Calculated properties

[r2SCAN] tetragonal Y5Pd4Pt (space group P4/mmm, #123): formation energy from the elements = -0.97 eV atom⁻¹
[r²SCAN with HSE06 band edges] rhombohedral AgBiS2 (space group R-3m, #166), Ag self-interstitial, in the growth that favours it most: formation energy E_f of the defect with charge +1 for a Fermi level at the top of the valence band = 0.16 eV, formation energy E_f of the defect with charge 0 for a Fermi level at the top of the valence band = 1.26 eV
[r²SCAN+rVV10] Cs2TiTe3 (space group C2/m): computed energy band gap = 0.87 eV
[r²SCAN with HSE06 band edges] tetragonal Ta2FePtSn2 (space group I-42d, #122), Sb incorporated on the Sn sublattice (remark: further charges may be stable): (+1/0) thermodynamic transition level above the valence band edge = 1.40 eV, (+1/0) thermodynamic transition level below the conduction band edge = 0.01 eV
[r²SCAN with HSE06 band edges] cubic Sc3Ga5O12 (space group Ia-3d, #230), Ga antisite on the Sc site: no-phonon line energy for hole trapping by the defect in charge state -2 = 4.35 eV, Franck-Condon shift dFC for capture of a hole by a center of charge -2 = 1.32 eV, mean phonon energy Eph for capture of a hole by the -2 charge state = 47 meV, Huang–Rhys factor (lower bound) for hole capture in the -2 charge state = 28.3, classical energy barrier for hole capture by multiphonon emission at charge -2 = 1.74 eV, PL peak position for radiative hole capture by the -2 charge state = 3.03 eV
[r²SCAN+rVV10] amorphous Sb23Se77 (remark: a learned potential made the glass; this method failed its lab check; its conductivities tend to be low): Allen–Feldman thermal conductivity κAF at T = 600 K = 0.150 W/(m K)
[r²SCAN+rVV10] AlAs (110)/Bi12GeO20 (110): W_sep = 0.913 J m⁻², shortest film–substrate distance = 1.76 angstrom, interface dipole barrier = 1.18 eV
[r²SCAN+rVV10 with HSE06 band edges] Tl (10-11) on a hexagonal CdS (10-10) substrate (remark: this method failed a lab check: a barrier's change between two metals on one substrate): electron injection barrier = 0.376 eV, hole injection barrier = 1.82 eV
[PBEsol] rhombohedral LiNbSeO6 (space group R3, #146): me* = 0.80 m_e
[HSE06] orthorhombic Ta2HfW5 (space group Pmm2, #25): electronic DOS in a window of about ±0.2 eV centered on the Fermi energy = 0.706 states/eV per atom
[DD-RSH-CAM] orthorhombic Ca2Al2Hf2O9 (space group Pbcn, #60), Ca vacancy: (−1/−2) thermodynamic transition level above the valence band edge = 2.80 eV, (−1/−2) thermodynamic transition level below the conduction band edge = 5.70 eV
[r2SCAN] orthorhombic YSn3 (space group Cmcm, #63): mean Y Bader volume = 17.2 Å^3, mean Sn Bader volume = 29.9 Å^3
[r2SCAN] monoclinic Rh3PdB2 (space group C2/m, #12): Fermi-level DOS projected onto Rh 4d orbitals (per eV per Rh atom) = 0.84, Fermi-level DOS projected onto Pd 4d orbitals (per eV per Pd atom) = 0.45, Fermi-level DOS projected onto B 2p orbitals (per eV per B atom) = 0.17
[r2SCAN] orthorhombic Pb2HgF6 (space group Immm, #71): bulk-to-shear modulus ratio = 4.58, longitudinal sound velocity = 3.49 km/s, S-wave velocity VS = 1.44 km/s, mean sound velocity vm = 1.63 km/s, Debye temperature (ΘD) = 191 K, minimum lattice thermal conductivity = 0.55 W/(m K)
[HSE06] monoclinic Sr3CrTi2O9 (space group C2/m, #12): maximum absolute local magnetic moment on Cr (atomic-sphere integration) = 1.66 μB
[MACE-MPA-0+D3(BJ) (machine-learned potential)] C4H7I2NS2 (space group Cc), at 10 GPa: volume per atom = 11.1 Å³/atom [expt.: C4H7I2NS2 (Cc) at ambient pressure: volume = 15.58 Å³/atom (293 K, diffraction)]
[r2SCAN] hexagonal SrNi2Cu3 (space group P6/mmm, #191): Fermi-level DOS projected onto Sr 4d orbitals (per eV per Sr atom) = 0.25, Fermi-level DOS projected onto Ni 3d orbitals (per eV per Ni atom) = 0.63, Fermi-level DOS projected onto Cu 3d orbitals (per eV per Cu atom) = 0.10
[r²SCAN+rVV10] triclinic C10H11NO3S (space group P-1, #2): energy separation between the two highest valence bands = 0.14 eV
[HSE06] cubic Cs2RbTlF6 (space group Fm-3m, #225): computed energy band gap = 5.75 eV
[HSEsol] (1 1 0) tetragonal V4Mo5 surface (space group I4/mmm, #139), 19.4 Å film: computed energy band gap = 0.00 eV
[r2SCAN] orthorhombic TiNbCu4Al2 (space group Pmm2, #25): ρ(300 K) = 43.0 uOhm cm
[r2SCAN] monoclinic Rh3PtGa2 (space group P2/m, #10): mean Rh Bader volume = 15.2 Å^3, mean Pt Bader volume = 16.4 Å^3, mean Ga Bader volume = 10.8 Å^3
[r2SCAN] orthorhombic Ba2PtH6 (space group Cmce, #64), at 300 K: LTC along the b-axis = 2.7 W/(m K), κ_lat (c axis) = 2.8 W/(m K)
[r²SCAN+rVV10] monoclinic K3BiBr6 (space group P21/c, #14): volume per atom = 35.2 Å³/atom